Simulation summary

crystal & symmetry & theory & remark & formation energy [eV per atom] & expt. \\
\hline
Ca3AgIn2 & P4/mmm & DFT (LDA) & - & -0.50 & - \\
monoclinic C$_{14}$H$_{12}$BrClN$_2$O$_4$ & P2$_1$ & r2SCAN+rVV10 & - & -0.21 & - \\
LiNi3Cl8 & C2/m & r2SCAN+U+rVV10 & - & -1.07 & - \\
Y4Te2SeS & P2/m, No. 10 & r2SCAN+rVV10 & - & -1.88 & - \\
Mn2Co2IrPdAl2 & P-4m2 & DFT-r2SCAN & - & -0.56 & - \\
cubic Cu$_4$NbPt & F$\bar{4}$3m & BLYP & doubtful: it includes the strain energy of another functional's geometry & -0.07 & - \\
orthorhombic AlAs$_2$In$_3$Sb$_2$ & Pmm2 & DFT-HSE06 & - & -0.30 & - \\
trigonal In$_3$PtRh$_2$ & P$\bar{3}$m1 & DFT-r2SCAN & - & -0.48 & - \\
Ti6Mn5Ir & Immm & DFT-r2SCAN & - & -0.31 & - \\
tetragonal Au$_2$CaSc & P4/mmm & DFT-r2SCAN & - & -0.84 & - \\
rhombohedral AlF$_6$Ga & R$\bar{3}$ & DFT-r2SCAN & - & -3.38 & - \\
Mg4Pt2In3 & C2/m & DFT-r2SCAN & - & -0.52 & - \\
CsRb3Mg4P4 & I4mm & PET-OMat-S (machine-learned potential) & - & -0.63 & - \\
KZrTe2 & R3m & r2SCAN+SOC & doubtful: it includes the strain energy of another functional's geometry & -1.15 & - \\
monoclinic B$_2$CuO$_6$Sr$_2$ & C2/m & DFT-r2SCAN & - & -2.62 & - \\
monoclinic AgAuTe$_4$ & P2/c & r2SCAN, corrected for spin-orbit coupling & - & -0.09 & - \\
orthorhombic InMgSb & Pnma & r2SCAN+rVV10 & - & -0.25 & - \\
monoclinic Al$_3$Rh$_2$Sr$_2$ & C2/m & DFT-r2SCAN & - & -0.67 & - \\
hexagonal Cr$_6$P$_4$Sc & P$\bar{6}$m2 & DFT-r2SCAN & - & -0.62 & - \\
orthorhombic nickel monosilicide & Pnma & DFT-r2SCAN & - & -0.48 & formation enthalpy -86.3 kJ/mol \\
tetragonal Nb$_5$S$_2$ & I4/mmm & HSE06+D3(BJ) & - & -0.77 & - \\
tetragonal Co$_2$IrSc & P4/mmm & DFT (LDA) & - & -0.30 & - \\
hexagonal AgAlMg$_2$ & P6$_3$/mmc & MS-PBEl & - & -0.13 & - \\
tetragonal Pd$_2$Si$_2$Sr & P4/nmm & DFT-r2SCAN & - & -0.73 & - \\
monoclinic Ag$_2$HgS$_2$Se$_2$Sn & C2 & DFT-HSE06 & - & -0.33 & - \\
C15 Laves phase CeIr$_2$ & - & BLYP & - & -0.87 & - \\
Hf3NiO & Cmcm & DFT-r2SCAN & - & -1.36 & - \\
triclinic InMoO & P$\bar{1}$ & DFT-r2SCAN & - & -1.01 & - \\
tetragonal B$_2$ReTa$_2$ & P4/mbm & DFT-r2SCAN & - & -0.77 & - \\
monoclinic GeSSe$_2$Tl$_2$ & C2/m & r2SCAN+rVV10 & - & -0.46 & - \\
tetragonal Al$_2$Ni$_3$PdTi$_2$ & P$\bar{4}$m2 & r2SCAN-L & - & -0.62 & - \\
monoclinic Al$_2$Cs$_2$P$_2$S & C2/m & r2SCAN+SOC & - & -0.98 & - \\